Simulation summary

SrCO3 in #11 by PBEsol → ε(0) 8.0; vs expt.: SrCO3 (Pnma): static permittivity 8.85 (powder, 298 K, dielectric measurement at 200 kHz)
NbMnFeSn in #216 by r2SCAN → bulk modulus divided by modulus of rigidity 1.88, longitudinal acoustic velocity 5.17 km/s, S-wave velocity V_S 2.89 km/s, average elastic wave velocity v_m 3.21 km/s, Debye characteristic temperature 384 K, amorphous limit of the lattice thermal conductivity 0.98 W/m·K
Mg0.75Ni0.25S in Fm-3m, random alloy by HSE06 → theoretical band gap E_g 2.67 eV
CaSiCl6 in Fm-3m by PET-MAD-S 1.6 (machine-learned potential) (remark: without LO-TO splitting) → highest phonon wavenumber at q = 0 (without LO–TO splitting) 380 cm-1
Sc3Ge2SbTe8 in Cm by HSE06 → theoretical direct gap E_g^dir 1.21 eV, theoretical E_gap with SO coupling 1.12 eV
LiNbO2 in #160 by HSE06 → theoretical max. energy gap near E_F 2.450 eV, theoretical gap between the highest occupied and lowest unoccupied levels 2.450 eV
BiSe2 in #12, electrons in the conduction band by r2SCAN + SOC (remark: The undoped crystal's own electrons and holes change the coefficient by 10 μV/K or more up to 10¹⁹ per cm³ at 900 K, and the second set's often at heavier doping and lower temperature too. Those values hang on the gap, and on giving electrons and holes the same relaxation time. r2SCAN usually makes a gap too narrow. HSE06 gives these bands a gap of 0.99 eV) → maximum PF/τ at room temperature 7.7 ×10¹⁰ W/(m K² s), maximum PF/τ at 600 K 19 ×10¹⁰ W/(m K² s), maximum PF/τ at 900 K 28 ×10¹⁰ W/(m K² s)
Fm-3m BaTe(100) on R32 Ga7Te10(01-12) by r2SCAN+rVV10 → work of separation per unit area 0.487 J m-2, shortest interfacial contact distance 2.68 Å, interfacial dipole -1.38 eV
Fm-3m MgO(100) on F-43m BeTe(110) by r2SCAN+rVV10 → work of separation per unit area 0.253 J m-2, shortest interfacial contact distance 3.22 Å, interfacial dipole 0.0944 eV
Te40Se35Ge25 glass by r2SCAN+rVV10 (remark: a learned potential made the glass) → average Ge Born effective charge Z* 2.36 e, average Se Born effective charge Z* -1.44 e, average Te Born effective charge Z* -0.19 e
Ga2B3NSb4 in R3m by HSE06 → electronic density of states near the Fermi level (within about 0.2 eV) 0.223 states/eV per atom
Fe2Ni8Si in #12 by r2SCAN → saturation magnetic polarisation J_s 1.00 T, spin polarisation P(E_F) -48 %
Ti3Sn2O10 in #35 by r2SCAN → total magnetic moment per atom 0.00 μB/atom
CsPN2 in #64 by r2SCAN → volumetric mass density 4.38 g/cm³, signed distance to the hull of all other phases (positive above) 27 meV per atom, cohesive energy E_c 4.07 eV/atom
Ca4AsPO in #107, electrons in the conduction band by HSE06 + SOC → thermoelectric power (TEP) at 600 K with doping of 1e+18 per cubic centimetre -456 μV/K, thermoelectric power (TEP) at 600 K with doping of 1e+19 per cubic centimetre -262 μV/K, thermoelectric power (TEP) at 600 K with doping of 1e+20 per cubic centimetre -102 μV/K
NaGeP in #156, neutral V_Ge center, supercell size: 72 atoms, reference: pure elements by SevenNet-l3i5+D3(BJ) (machine-learned potential) → defect formation energy 1.32 eV
ScFe4Al8 in #139, (110) slab, terminated by a half-occupied layer of Fe over 2 Al by r2SCAN → magnetic moment within the atomic spheres of the uppermost Fe atoms 2.75 μ_B
SrCaF4 in P4/mmm, at 600 K by r2SCAN → 50% thermal conductivity accumulation frequency at 100 nm grain size 97 cm-1, 90% thermal conductivity accumulation frequency at 100 nm grain size 260 cm-1
Ce2CuSbS5 in Ima2 by r2SCAN → unsigned quadrupole coupling constant (QCC) of Sb 303 MHz, highest zero-field quadrupole resonance frequency of the Sb nuclei 90.2 MHz
La2NiSn in Pnma by r2SCAN → resistivity–mean free path product along the worst axis 79.3 ×10⁻¹⁶ Ω m²
Al2TiBr8 in #15 by HSE06 → size of the largest magnetic moment inside any titanium atomic sphere 1.63 μ_B
Y6ZnS4 in #63 by r2SCAN → bulk modulus B 83 GPa
Na4TlIn3O8 in #166 by r2SCAN → shortest In–O distance 2.21 Å, shortest Tl–O distance 2.28 Å, shortest Na–O distance 2.39 Å
ZrTiNi in #62 by r2SCAN → modulus of rigidity 40.8 GPa, Young's modulus 111 GPa, Poisson ratio (ν) 0.36, volumetric mass density 6.50 g/cm³, bulk modulus B 135 GPa, Ranganathan–Ostoja-Starzewski anisotropy index 0.80
C26H29HgNO3 in #1 by r2SCAN+rVV10 → m_h* along a 5.7 mₑ
FeRh5Pt4 in #123 by r2SCAN → total magnetic moment per atom 0.00 μB/atom
CaYPt2Ga4 in Amm2 by r2SCAN → second-order elastic constant C44 36.6 GPa, second-order elastic constant C55 53.6 GPa, second-order elastic constant C66 77.9 GPa
BaZnO2 in #152, uniaxially strained by -3.6% along [0001] by DD-r2SCANH → theoretical band gap E_g 5.18 eV
fergusonite LuNbO4, -1% (001) biaxial strain by HSE06 → min. optical phonon freq. at Γ (imag. as negative) 114.7 cm-1
La4Se3O4 in #38, -2.4% (010) biaxial strain by PBEsol → average in-plane stress (tensile positive) -3.919 GPa
SrGeMoO5 in #15 by r2SCAN+U → shortest Ge–O distance 1.76 Å, shortest Mo–O distance 1.92 Å, shortest Sr–O distance 2.52 Å
CaMg3Ta2N6 in #12 by r2SCAN → electron DOS effective mass 0.60 mₑ, N_c at room temperature 1.2e+19 cm⁻³, energy of the next conduction band above the lowest one 0.56 eV, hole effective mass 0.76 mₑ, valence band DOS mass 1.2 mₑ, 300 K effective density of valence-band states N_V 3.2e+19 cm⁻³